Computed values

ordered TaTe1.5Se0.5 (P-3m1, #164) | DFT (LDA) (remark: doubtful: it includes the strain energy of another functional's geometry) | formation energy from the elements -0.38 eV/atom
Ca2HoO6Ta (P21/c, #14) | DFT-r2SCAN | formation energy from the elements -3.49 eV/atom
CaO4S (Pnma, #62) | DFT-r2SCAN | formation energy from the elements -2.35 eV/atom; vs observed: CaO4S (Cmcm): formation enthalpy -1434 kJ/mol, or -2.477 eV/atom (high-temperature oxide melt solution calorimetry)
BaYF5 (P4/mmm) | DFT-r2SCAN | formation energy from the elements -4.37 eV/atom
BaSr4Y4 (I4/mmm) | DFT-PBEsol | formation energy from the elements 0.24 eV/atom
AgPdSbSe3 (P212121, #19) | r²SCAN+rVV10 | formation energy from the elements -0.27 eV/atom
B2HfO6Pb (R-3, #148) | DFT-r2SCAN | formation energy from the elements -2.79 eV/atom
CMn3N2Ti9 (P-3m1, #164) | MACE-MPA-0 (machine-learned potential) | formation energy from the elements -0.65 eV/atom
BaF8In2 (C2/m, #12) | DFT-r2SCAN | formation energy from the elements -3.22 eV/atom
BaCu2Ni3 (P6/mmm, #191) | DFT-r2SCAN | formation energy from the elements 0.08 eV/atom
Cr3Pt5 (Cmmm, #65) | DFT (LDA) (remark: doubtful: it includes the strain energy of another functional's geometry) | formation energy from the elements -0.01 eV/atom
LaNi2AsN (Cmcm) | DFT-PBEsol | formation energy from the elements -0.85 eV/atom
CdLi2Se4Si (I-42m, #121) | DFT-HSE06 | formation energy from the elements -0.95 eV/atom
Co3Ni3Pt2 (Pmmm), 1 + 1 superlattice | DFT-HSE06 (remark: doubtful: it includes the strain energy of another functional's geometry) | formation energy from the elements -0.27 eV/atom
ordered Hf0.5Ti0.5NiSi (Amm2, #38) | SevenNet-l3i5 (machine-learned potential) (remark: doubtful: it relaxed to a cell whose proportions differ from the given one's by over 8%) | formation energy from the elements -0.48 eV/atom
ordered Cs0.5Rb1.5CdGe (Pm, #6) | DFT-r2SCAN | formation energy from the elements -0.19 eV/atom
Rh12Si7Zr2 (P-3, #147) | DFT-r2SCAN | formation energy from the elements -0.95 eV/atom
CoO4Sr2 (Pmmn, #59) | r²SCAN+U | formation energy from the elements -2.27 eV/atom
BRh (P63/mmc, #194) | DFT-r2SCAN | formation energy from the elements -0.43 eV/atom
AlB2-type B2Ta | DFT-PBEsol | formation energy from the elements -0.71 eV/atom; vs observed: formation enthalpy -209.2 kJ/mol (hexagonal, 298 K)
GaI6Re (R3m, #160) | r²SCAN+rVV10 | formation energy from the elements -0.25 eV/atom
BrClCsHgI (P21/m, #11) | PET-MAD-S 1.6 (machine-learned potential) | formation energy from the elements -1.28 eV/atom
Ru5TaV6 (Immm, #71) | DFT-r2SCAN | formation energy from the elements -0.30 eV/atom
LuO4V (Cmcm, #63) | DFT-r2SCAN | formation energy from the elements -3.17 eV/atom